Calculated properties

Hf3TiN4 [Pm-3m] | r2SCAN meta-GGA | mean linear thermal expansion at 300 K: 6.4 ppm/K | mean linear thermal expansion from 300 to 1000 K: 7.6 ppm/K | fully quasi harmonic thermal expansion at 300 K: 6.6 ppm/K | electrons part of thermal expansion: 0.1 ppm/K | mean Gruneisen parameter at 300 K: 1.72 | thermal pressure at 300 K: 5.1 MPa/K
Ta<sub>5</sub>Ga<sub>3</sub> [I4/mcm, #140] | r2SCAN meta-GGA | mean linear thermal expansion at 300 K: 7.4 ppm/K | mean linear thermal expansion from 300 to 1000 K: 7.7 ppm/K | fully quasi harmonic thermal expansion at 300 K: 7.7 ppm/K | electrons part of thermal expansion: 0.1 ppm/K | mean Gruneisen parameter at 300 K: 1.78 | thermal pressure at 300 K: 4.3 MPa/K
NbNiGe [Pnma, #62] | r2SCAN meta-GGA | mean linear thermal expansion at 300 K: 8.7 ppm/K | mean linear thermal expansion from 300 to 1000 K: 9.3 ppm/K | fully quasi harmonic thermal expansion at 300 K: 9.1 ppm/K | electrons part of thermal expansion: 0.1 ppm/K | mean Gruneisen parameter at 300 K: 1.89 | thermal pressure at 300 K: 5.2 MPa/K
Ti<sub>3</sub>AlC<sub>2</sub> [P6<sub>3</sub>/mmc, #194] | r2SCAN meta-GGA | mean linear thermal expansion at 300 K: 6.5 ppm/K | mean linear thermal expansion from 300 to 1000 K: 7.8 ppm/K | fully quasi harmonic thermal expansion at 300 K: 6.7 ppm/K | electrons part of thermal expansion: 0.1 ppm/K | mean Gruneisen parameter at 300 K: 1.30 | thermal pressure at 300 K: 3.2 MPa/K [measured: linear thermal expansion coefficient 9 10⁻⁶/K (polycrystal, 298 to 1473 K)]